Calculated properties

| Crystal | Space group | Theory | Compression modulus [GPa] | measured |
|---|---|---|---|---|
| Co4Pd4Zn | I4/mmm, tetragonal | r2SCAN | 179 | - |
| BiSiTe3 | P-31m | r²SCAN+rVV10 | 23 | - |
| AlRh2NiC | P4/mmm | HSE06 | 245 | - |
| SrLiAuGeS2Se2 | P1 | HISS | 34 | - |
| LiNi15Si6Te6 | P-31m, trigonal | r2SCAN | 67 | - |
| WC-type RuB | - | r2SCAN | 325 | bulk modulus 261 GPa (powder) |
| YZr2Ru3 | P4/mmm | r2SCAN | 164 | - |
| Cs2Pt | P63/mmc, hexagonal | r2SCAN | 17 | - |
| Sm2Co3Ga9 | Cmcm, orthorhombic | r2SCAN | 119 | - |
| TaPt6Ga | P4/mmm, tetragonal | PET-OMat-S (machine-learned potential) | 225 | - |
| Sc2ZrNi9 | R-3m, rhombohedral | r2SCAN | 177 | - |
| Ta4N5 | I4/m, tetragonal | r2SCAN | 313 | - |
| Pd6BBi2 | Fm-3m | r2SCAN | 133 | - |
| Ba2Cu3Au | Fmmm | r2SCAN | 47 | - |
| ordered TiNiGe0.5Si0.5 | R3m, rhombohedral | PBEsol | 166 | - |
| Rb2SnI6 | Fm-3m, cubic | r²SCAN+rVV10 | 14 | - |
| Sc2HfN3 | P-3m1, trigonal | r2SCAN | 232 | - |
| TiZr2TaSe8 | P2/m, monoclinic | r²SCAN+D3(BJ) | 37 | - |
| Y3Mg3IrCu2 | P-62m, hexagonal | r2SCAN | 70 | - |
| Ce2Co15Al2 | R-3m, rhombohedral | r2SCAN | 153 | - |
| KLiPdF6 | P312, trigonal | SevenNet-0 (machine-learned potential) | 27 | - |
| Sc2HfN2 | Immm, orthorhombic | r2SCAN | 168 | - |
| ordered Zr0.5Ti0.5Ag4 | C2/m, monoclinic | r2SCAN | 110 | - |
| ordered CdSn0.5Si0.5Sb2 | I-42m, tetragonal | PBEsol | 47 | - |
| ordered SrS0.75Se0.25 | Pm-3m, cubic | PBEsol | 51 | - |
| Ga2VBr8 | C2/m, monoclinic | r²SCAN+U+rVV10 | 12 | - |
| CaNi2In2 | C2/m, monoclinic | r2SCAN | 71 | - |
| WMnAl | I4mm | MACE-MPA-0 (machine-learned potential) | 189 | - |
| Ba2LaF6 | Immm, orthorhombic | r2SCAN | 68 | - |
| Ba2Sr(BO3)2 | C2/m, monoclinic | r2SCAN | 81 | - |
| Y3MnGa3Ge2 | P-62m, hexagonal | r2SCAN | 83 | - |
| K3InAs2 | Ibam | r²SCAN+rVV10 | 19 | - |